Computed values

CsCuTe₄ (Cmcm, orthorhombic)
functional: PBE
crystal density: 5.43 g/cm^3
decomposition energy ΔEd (compound minus competing phases): 67 meV/atom
cohesive energy of the solid: 2.61 eV atom⁻¹
D(EF): 0.56 per eV per atom

HfO2: monoclinic HfO2 with 3 C and 1 Ti added, and 1 Hf and 1 O removed, in charge state +2, structure ac08c7
functional: r²SCAN
E − E_initial: -1.07 eV

NpF4 (I422)
functional: r²SCAN
crystal density: 7.51 g/cm^3
cohesive energy of the solid: 5.56 eV atom⁻¹
expt.: NpF4 (monoclinic, ZrF4 type, C2/c): density = 6.8 g/cm³

Ag₂Mn₃Cl₈ (R3̄m, rhombohedral)
functional: r²SCAN+U
maximum local magnetic moment: 4.51 Bohr magnetons
saturation magnetization: 0.00 T
energy change from FM to the most stable non-FM ordering: -1 meV per magnetic atom

ZnGaON (P3m1, trigonal)
functional: r²SCAN
computed band gap: 1.47 eV

KCaCl3 (R3m)
functional: HSE06
computed band gap: 6.11 eV

BaTc4Sb12 (Im-3)
functional: a learned potential, quasi-harmonic to first order, on a structure that the potential relaxed and DFT didn't
direction-averaged linear CTE at 300 K (MLIP): 9.7 10⁻⁶/K
mean αL (ML potential, 300–1000 K): 10.0 10⁻⁶/K
Grüneisen γ (300 K, ML potential): 1.70
MLIP-predicted isochoric thermal pressure coefficient at 300 K: 2.76 MPa/K
lattice thermal expansion coefficient (1/a)(da/dT) at 300 K with an ML potential: 9.7 10⁻⁶/K
linear thermal expansion coefficient along the b axis at 300 K from a machine-learned potential: 9.7 10⁻⁶/K

Co₉O (P3̄m1, trigonal)
functional: PBE
net magnetic moment μ: 1.33 μ_B/atom

platinum digermanide (101) surface (Pnnm, orthorhombic)
functional: r²SCAN+rVV10
surface formation energy: 1.20 J/m^2

4H-metallic silver (P6₃/mmc, hexagonal)
functional: PBEsol
DOS within ~0.2 eV of EF: 0.274 states/eV per atom
average vF: 13.50 10⁵ m/s
intraband plasma frequency ωp (isotropic average): 8.944 eV
unscreened plasma energy in the basal plane: 8.917 eV
c-axis unscreened plasma energy: 8.998 eV
directionally averaged resistivity–mean free path product: 8.536 10⁻¹⁶ Ω m²
expt.: Ag (Fm-3m): plasma energy = 9.01 eV (Drude fit by eye to infrared optical constants), plasma energy = 9.2 eV (Drude fit with constant interband permittivity), plasma energy = 9 eV (approximate, Drude plasma energy)

zinc-blende AlAs (F-43m), -3.6% uniaxial strain along [110]
functional: AM05
directionally averaged hole effective mass (harmonic mean): 0.234 m0
total energy per atom referenced to zero strain: 10.49 meV/atom
uniaxial stress (tension positive): -4.102 GPa

Ru₂RhPt (P4mm, tetragonal)
functional: r²SCAN
single-crystal elastic constant C13: 206.3 GPa
single-crystal elastic constant C33: 481.3 GPa
single-crystal elastic constant C44: 183.1 GPa
intraband plasma frequency ωp (isotropic average): 8.236 eV
unscreened plasma energy in the basal plane: 8.820 eV
c-axis unscreened plasma energy: 6.924 eV

matlockite-type PbFBr
functional: HSE06@PBE
computed band gap: 3.43 eV

Al3P2As (P3m1)
functional: PBEsol
frequency of the lowest Γ-point optical mode (negative values denote imaginary frequencies): 74.98 cm-1
lattice thermal conductivity at 300 K, averaged over x, y and z: 46.18 W/(m K)
lattice contribution to the thermal conductivity normal to the c axis at 300 K: 52.57 W/(m K)
κph ∥ c at 300 K: 33.40 W/(m K)
Tr(κL)/3 at 300 K with zero isotopic mass variance: 46.18 W/(m K)

Li5N2H2(NH2) (P1)
functional: PBE
compression modulus: 36 GPa

B2 TiTc
functional: r²SCAN with the coupling to phonons
r2SCAN Sommerfeld coefficient: 5.31 mJ/(mol K²)

Ti₃Mo₂Mn₁₀Al₅ (C2/m, monoclinic)
functional: r²SCAN
average volume per atom: 14.3 Å^3/atom

ZrOsSb (F4̄3m, cubic)
functional: PBEsol, at 300 K with vibrations
atomic volume at 300 K with phonon contributions (PBEsol): 21.05 Å^3/atom

CsInCl₄ (P4₂/nmc, tetragonal), (001) plane strained biaxially by -1.5%
functional: HSE06@PBE
computed Eg (direct): 5.205 eV

NOClF₂ (P2₁/m, monoclinic)
functional: r²SCAN+D4
computed band gap: 2.03 eV

CsOs₂P₂ (001) surface (I4/mmm, tetragonal), a different cut
functional: PBE
surface formation energy: 0.52 J/m^2

TiPtSi (F4̄3m, cubic)
functional: vdW-DF-cx
ΔEf: -0.93 eV atom⁻¹

ordered In₀.₄Ga₀.₂Al₀.₄P (Cm, monoclinic), neutral missing indium atom (site 2 of 2), 30 atoms per supercell, pure elements as reference
functional: r²SCAN
ΔEf: 4.19 eV

beta-zirconium nitride bromide
functional: HSE06
computed band gap: 2.43 eV

Tl2CuNiF6 (P4/mbm)
functional: a study of an altermagnet's splitting in HSE06 (with r²SCAN+rVV10's k-mesh correction)
remark: from a coarse k-mesh
mean altermagnetic spin-splitting energy calculated with the HSE06 hybrid functional: 0.002 eV

Ca₃N₂H₄ (R3̄m, rhombohedral)
functional: r²SCAN+rVV10
crystal density: 2.40 g/cm^3
cohesive energy of the solid: 3.68 eV atom⁻¹

LiAlGe (P4/nmm)
functional: PET-OMat-S (machine-learned potential)
remark: without LO-TO splitting
highest optical phonon frequency at Γ: 330 cm-1

yttrium oxide iodide (001) surface (P4/nmm, tetragonal)
functional: HSE06, with the vacuum from r²SCAN+rVV10
ionization energy of the lowest-energy surface (HSE06): 6.81 eV
surface EA (HSE06): 2.41 eV

La2CdTe4 (Fd-3m)
functional: HSE06
computed band gap: 0.71 eV

YPt2Al2 (I4/mmm), wavelength: 633, thickness: 10
functional: PBE, for the best-conducting or the mean polarisation
lowest plasmon resonance energy (max-conductivity or avg. polarization): 15.26 eV

KRuWO₆ (Ima2, orthorhombic)
functional: r²SCAN+U
computed smallest valence-to-conduction band separation at the same k-point: 0.94 eV

niobium oxide phosphate (P4/n, tetragonal)
functional: r²SCAN
computed band gap: 3.82 eV